formula  space group  case  theory  remark  volume [A^3/atom]  expt.
intermetallic Ti4WPd3  No. 123  -  PET-MAD-S 1.6 (machine-learned potential)  -  15.7  -
intermetallic Ca3Ag2Zn7  No. 166  -  r2SCAN  -  18.9  -
YPtGe (yttrium platinum germanide)  No. 62  -  r2SCAN  -  19.4  -
RbSrSb (rubidium strontium antimonide)  No. 194  -  HSE06  -  37.2  -
intermetallic Pd4InGaAl4  No. 12  -  r²SCAN+SOC  -  16.7  -
Cs2MoI3Br3  P-3m1  -2% biaxial strain in the (0001) plane  r2SCAN  -  38.2  -
Au3Sn3Sb  P21/m  -  r2SCAN  -  25.4  -
intermetallic MoAu  No. 221  -  SevenNet-l3i5 (machine-learned potential)  -  17.2  -
NbSeS  P3m1  1 + 1 superlattice  rev-vdW-DF2  -  20.2  -
TiGe (titanium germanide)  No. 198  spin polarisation off  r2SCAN  -  16.3  -
BeCdHgS3  P3m1  -  LDA  -  20.6  -
LaZrTe3 (lanthanum zirconium telluride)  No. 12  -  r2SCAN  -  31.7  -
Sr6FeCoC8  P-1  -  HSE06  doubtful  18.5  -
zircon (ZrSiO4)  -  -  PBEsol  -  10.9  volume 10.95 Å³/atom (diffraction)
intermetallic La2CuGaAl6  No. 99  -  r2SCAN  -  20.1  -
intermetallic AgNiIn2  No. 156  pressure: 16 GPa  r2SCAN  -  16.5  -